Simulation summary

compound; space group; system; method; remark; result; measured
Zn₅S₄Se; No. 160; +2% strain along the [0001] axis, no transverse cell relaxation; PBE+D3; -; calculated VBM–CBM gap 1.78 eV; -
N₂O₄F₃Cl; No. 6; -; r2SCAN; -; mean atomic volume 19.4 A^3/atom; -
Bi₂Se₂Te; -; ultrathin sheet, bilayer, 180° twist, Se on top of Se; HSE06@PBE; -; calculated minimum direct band gap 1.707 eV; -
copper iron chromium oxide Cu₂FeCrO₄; No. 166; -; r²SCAN+U; -; mean atomic volume 11.2 A^3/atom; -
marcasite-type FeP2; Pnnm; -; PBEsol; -; "mass per unit volume 5.301 g/cm^3; mean NN distance 2.215 Å; cell length a 4.923 Å; unit-cell parameter b 5.584 Å; lattice constant c 2.684 Å; mean distance between the iron site and the 6 closest atoms 2.225 Å"; density = 5.107 g/cm³ (loellingite, 298 K), a = 4.99 Å (oP6, on the paper's own axes)
tetragonal calcium dicarbide; -; -; GLLB-SC; -; calculated VBM–CBM gap 3.13 eV; -
NbCuRhAl; P4mm; -; PET-OMat-S (machine-learned potential); -; lowest ω_opt(Γ) (< 0 if imaginary) 136.7 cm^-1; -
Sb2AlP3; I-4m2; -; PET-OMAD-S (machine-learned potential); -; lowest ω_opt(Γ) (< 0 if imaginary) -36.86 cm^-1; -
Al₃Ga₃As₅Sb; No. 156; -2% biaxial strain parallel to (0001); PBEsol; -; "E_strain 9.201 meV per atom; average in-plane stress (σ_xx + σ_yy)/2 (tensile > 0) -3.193 GPa"; -
lutetium uranium oxide Lu₂U₄O₁₃; No. 12; -; r2SCAN; -; "mass per unit volume 11.04 g/cm^3; atomization energy per atom 7.10 eV/atom"; -
KNbBr6; Cm; -; r²SCAN+rVV10; -; calculated VBM–CBM gap 1.65 eV; -
C₉H; No. 12; -; r2SCAN; -; "mass per unit volume 2.23 g/cm^3; ΔE vs. competing phases 87 meV per atom; atomization energy per atom 7.03 eV/atom; total DOS at the Fermi energy 0.01 per eV per atom"; -
rubidium niobate; No. 99; -; r²SCAN+rVV10; -; "mass per unit volume 5.54 g/cm^3; ΔE vs. competing phases -56 meV per atom; atomization energy per atom 5.99 eV/atom"; -
tin(II) oxide; No. 161; -; HSE06; -; calculated VBM–CBM gap 2.09 eV; SnO (P4/nmm): band gap = 0.7 eV
Pt2InS3; P-3m1; -; r2SCAN; -; mean atomic volume 19.5 A^3/atom; -
strontium titanium trioxide; No. 160; -; r2SCAN; -; "mass per unit volume 5.09 g/cm^3; atomization energy per atom 6.45 eV/atom"; SrTiO3 (isometric, Pm-3m): density = 5.13 g/cm³ (single crystal)
lutetium orthotantalate; No. 13; +0.75% uniaxial strain parallel to [100]; PBE; doubtful: this method may have relaxed the cell to another structure than the given one; mean atomic volume 12.6 A^3/atom; unstrained LuTaO4 (P2/c): volume = 11.92 Å³/atom (diffraction)
LiMn2Fe4S8; P-42m; -; r2SCAN; -; "largest atom-resolved magnetic moment 4.07 μ_B; μ_0M 0.34 T; absolute DOS spin polarization at E_F 100 %; min(E_non-FM) − E_FM -363.2 meV per magnetic atom"; -
wurtzite magnesium monoxide; No. 186; -; PBEsol; -; "mass per unit volume 2.824 g/cm^3; mean NN distance 1.975 Å; cell length a 3.302 Å; lattice constant c 5.019 Å; mean distance between the magnesium site and the 4 closest atoms 1.980 Å"; MgO (periclase, cubic, Fm-3m): density = 3.6 g/cm³
thorium vanadium boride ThVB₄; No. 65; -; PBEsol, Reuss's bound at 300 K; -; Reuss-averaged bulk modulus at 300 K (PBEsol) 218 GPa; -
copper aluminum sulfide Cu₃AlS₄; No. 215; -; PBEsol; -; "ω_log 14.8 meV; λ_ep⟨(ħω)²⟩ 182 meV²"; -
magnesium scandium sulfide MgScS₂; No. 141; NSP calculation; r2SCAN; -; K_0 91 GPa; -
MgGeO2F2; Cmmm; -; r2SCAN; -; mean atomic volume 10.2 A^3/atom; -
samarium tantalum oxide Sm₃TaO₇; No. 38; -; PBEsol, for one domain at 0 K; -; unsigned longitudinal piezoelectric modulus d in the c direction 18.9 pC/N; -
W4S3Se5; P3m1; -; r²SCAN+D3(BJ); -; m_e* 0.41 mₑ; -
ScPt; Pm-3m; on the lattice of ScRu; PBE+rVV10L; -; "mean density of states in a window of roughly ±0.2 eV centred on E_F 0.599 states/eV per atom; mean carrier speed at the Fermi energy 7.419 10⁵ m/s; direction-averaged ω_p 7.619 eV; ρ × λ (directional average) 6.728 10⁻¹⁶ Ω m²"; -
VS2; P-3m1; sheet, 4 layers; LDA; -; cleaving energy 0.31 J m-2; -
Ca2SnS3; P-3m1; -; HSE06; -; mean atomic volume 23.9 A^3/atom; -
bismuth scandium aluminum oxide Bi₂ScAlO₆; No. 146; -; G0W0 with spin-orbit coupling; -; calculated VBM–CBM gap 4.01 eV; -
AlTi₂C MAX phase; No. 194; -2% biaxial strain parallel to (0001); r2SCAN; -; "mean density of states in a window of roughly ±0.2 eV centred on E_F 0.346 states/eV per atom; E_strain 13.18 meV per atom; average in-plane stress (σ_xx + σ_yy)/2 (tensile > 0) -7.801 GPa"; -
GeSiC₂; No. 115; -; HSE06; -; calculated minimum direct band gap 2.638 eV; -
intermetallic ReOs₃; No. 194; -; PBE; -; mean atomic volume 14.4 A^3/atom; -